{"compound": "BaBe2VF8", "space_group": "R-3", "method": "r2SCAN+U", "volume [A^3/atom]": 12.2}
{"compound": "Pt8Ga2Sb", "space_group": "C2/m", "method": "r2SCAN", "volume [A^3/atom]": 16.0}
{"compound": "C3H7BaN3O3S3", "space_group": "P2_1/c", "method": "r2SCAN+rVV10", "volume [A^3/atom]": 12.2, "lab value": "volume = 12.47 Å³/atom (173 K, diffraction)"}
{"compound": "MoBO3", "space_group": "R-3c", "method": "HSE06", "volume [A^3/atom]": 10.0}
{"compound": "Mg3VN3", "space_group": "Cmcm", "method": "r2SCAN", "volume [A^3/atom]": 11.9}
{"compound": "CH", "space_group": "P-3m1", "method": "r2SCAN", "volume [A^3/atom]": 6.8}
{"compound": "Ga2AlAsSb2", "space_group": "P3m1", "system": "+2.25% [0001] uniaxial strain", "method": "PBEsol", "volume [A^3/atom]": 27.2}
{"compound": "Mg2Al2S3Te2", "space_group": "P-3m1", "system": "-2.4% biaxial strain in the (0001) plane", "method": "optB86b-vdW", "volume [A^3/atom]": 23.1}
{"compound": "LiYAlVN4", "space_group": "I-4", "method": "r2SCAN", "volume [A^3/atom]": 11.7}
{"compound": "Sr4NiGa3", "space_group": "Pmm2", "method": "r2SCAN", "volume [A^3/atom]": 29.9}
{"compound": "Sc2MgAl", "space_group": "Fm-3m", "method": "r2SCAN", "volume [A^3/atom]": 20.8}
{"compound": "In2AlN3", "space_group": "P-3m1", "system": "under 6 GPa pressure", "method": "r2SCAN", "volume [A^3/atom]": 10.9}
{"compound": "Zr6TiN6H2", "space_group": "R3m", "method": "r2SCAN", "volume [A^3/atom]": 11.1}
{"compound": "CsMnI2Br", "space_group": "I4cm", "method": "r2SCAN+U+rVV10", "volume [A^3/atom]": 37.7}
{"compound": "Be2AsN3", "space_group": "Cmc2_1", "system": "under 10 GPa pressure", "method": "PBEsol", "volume [A^3/atom]": 8.2}
{"compound": "LuNiO3 perovskite", "space_group": "P2_1/c", "method": "r2SCAN+U", "volume [A^3/atom]": 10.3, "lab value": "volume = 10.31 Å³/atom (diffraction)"}